{"formula": "MgNi2 (hexagonal, P63/mmc, 24 atoms per cell)", "source": "lab-measured", "unit cell volume [Å³]": 317.3}
{"formula": "Sc3CoC4 (Immm, 16 atoms per cell, 293 K, diffraction)", "source": "lab-measured", "unit cell volume [Å³]": 177.7}